CH4N2Se in Pmc21, no. 26, at 2 GPa
functional: HSE06+BSE
Eb (lowest direct exciton): 0.803 eV
refractive index n at 589 nm with electron-hole interaction: 2.123

barium metatantalate in C2/m, no. 12
functional: HSE06+BSE
Eb (lowest direct exciton): 1.042 eV
excitation energy of the lowest-lying bright excitonic state: 5.086 eV
refractive index n at 589 nm with electron-hole interaction: 2.029

montroydite (HgO) in Pnma, +1% biaxial strain in the (001) plane
functional: G0W0+BSE
Eb (lowest direct exciton): 0.563 eV

C6H12N2O4 in P-1, no. 2, at 4 GPa
functional: HSE06+BSE
Eb (lowest direct exciton): 2.399 eV
excitation energy of the lowest-lying bright excitonic state: 4.113 eV

lutetium pyrosilicate in Fd-3m, no. 227
functional: HSE06+BSE
remark: doubtful
Eb (lowest direct exciton): 1.045 eV
excitation energy of the lowest-lying bright excitonic state: 6.276 eV
refractive index n at 589 nm with electron-hole interaction: 1.997
expt.: Lu2Si2O7 (C2/m): refractive index = 1.74 (Ce-doped)

zinc-blende strontium oxide in F-43m, no. 216
functional: HSE06+BSE
Eb (lowest direct exciton): 0.691 eV
excitation energy of the lowest-lying bright excitonic state: 4.021 eV
refractive index n at 589 nm with electron-hole interaction: 1.982
expt.: SrO (Fm-3m): refractive index = 1.87 (at 589.3 nm, 293 K)

silica in C2, no. 5, (010) biaxial strain, ε = -0.8%
functional: G0W0+BSE
Eb (lowest direct exciton): 1.334 eV
refractive index n at 589 nm with electron-hole interaction: 1.472
expt.: unstrained SiO2 (quartz, P3121): refractive index = 1.553 (at 589.3 nm, 293 K); unstrained SiO2 (α-quartz, P3121): exciton binding energy = 0.6 eV (single crystal, approximate, absorption edge minus first exciton peak)

BaCdF4 in Cmcm, no. 63
functional: HSE06+BSE
Eb (lowest direct exciton): 1.204 eV
excitation energy of the lowest-lying bright excitonic state: 4.589 eV
refractive index n at 589 nm with electron-hole interaction: 1.577

karrooite (magnesium dititanate)
functional: HSE06+BSE
Eb (lowest direct exciton): 0.602 eV
refractive index n at 589 nm with electron-hole interaction: 2.314
expt.: refractive index = 2.11 (at 589 nm, least principal value)

K2NaZrOF5 in I4mm, no. 107
functional: HSE06+BSE
Eb (lowest direct exciton): 3.332 eV
excitation energy of the lowest-lying bright excitonic state: 5.438 eV
refractive index n at 589 nm with electron-hole interaction: 1.557

SrPbSn2O6 in R3, no. 146, +1.6% [0001] uniaxial strain, lateral dimensions fixed
functional: HSE06+BSE
Eb (lowest direct exciton): 0.477 eV
excitation energy of the lowest-lying bright excitonic state: 3.428 eV
refractive index n at 589 nm with electron-hole interaction: 2.224

palmierite-type Ba3Nb2O8 in R-3m, -2.4% biaxial strain in the (0001) plane, other dimensions held
functional: HSE06+BSE
Eb (lowest direct exciton): 1.248 eV
excitation energy of the lowest-lying bright excitonic state: 5.242 eV
refractive index n at 589 nm with electron-hole interaction: 2.014

YBr3 in R-3
functional: HSE06+BSE
Eb (lowest direct exciton): 1.447 eV
excitation energy of the lowest-lying bright excitonic state: 4.096 eV
refractive index n at 589 nm with electron-hole interaction: 1.984

NaMgAsO4 in I-4, no. 82, at 10 GPa
functional: HSE06+BSE
Eb (lowest direct exciton): 1.516 eV
excitation energy of the lowest-lying bright excitonic state: 5.510 eV
refractive index n at 589 nm with electron-hole interaction: 1.687

CsK2TlCl4 in P2/m, no. 10
functional: HSE06+BSE
Eb (lowest direct exciton): 1.098 eV
excitation energy of the lowest-lying bright excitonic state: 3.911 eV
lowest photon energy hν with α ≥ 10 μm⁻¹: 3.779 eV
reflectivity at 589 nm: 10.05 %
n at 589 nm: 1.928

BaBeGeO4 in Cm, no. 8
functional: HSE06+BSE
Eb (lowest direct exciton): 0.704 eV
refractive index n at 589 nm with electron-hole interaction: 1.838

antimony trifluoride in Ama2, no. 40, at 2 GPa
functional: G0W0+BSE
Eb (lowest direct exciton): 1.065 eV
refractive index n at 589 nm with electron-hole interaction: 1.822
expt.: SbF3 (Ama2) at ambient pressure: refractive index = 1.615 (powder, at 589 nm, middle principal value, grain immersion in white light)

hexagonal lanthanum oxide, applied [11-20]–[1-100] shear of +1.8%
functional: HSE06+BSE
remark: doubtful
Eb (lowest direct exciton): 0.478 eV
refractive index n at 589 nm with electron-hole interaction: 2.200
expt.: unstrained La2O3 (P-3m1): refractive index = 1.89 (at 2000 nm)

Mg2ZrO4 in C2/m, no. 12
functional: G0W0+BSE
Eb (lowest direct exciton): 1.117 eV
excitation energy of the lowest-lying bright excitonic state: 5.354 eV
refractive index n at 589 nm with electron-hole interaction: 1.839

zirconium germanate in P4/nbm, no. 125
functional: HSE06+BSE
Eb (lowest direct exciton): 0.763 eV
excitation energy of the lowest-lying bright excitonic state: 4.719 eV
refractive index n at 589 nm with electron-hole interaction: 2.173